Experiment gives Cs7Fe4F15 (P21/c, Z = 2, diffraction) a volume of the conventional unit cell of 1033 Å³. Experiment gives NiAl (CsCl type, Pm-3m, Z = 1) a volume of the conventional unit cell of 23.39 Å³. Experiments find that YMg2 (P63/mmc, 12 atoms per cell, diffraction) has a volume of the conventional unit cell of 307.8 Å³. Experiment gives Au2Na (C15 (Cu2Mg type), Fd-3m, Z = 8) a volume of the conventional unit cell of 472.7 Å³.